Values from experiment

compound	conventional cell volume (measured) [Å³]
LiNbGeO5 (Pnma, Z = 4)	391.3
Ag2O (Pn-3m, 6 atoms per cell, diffraction)	105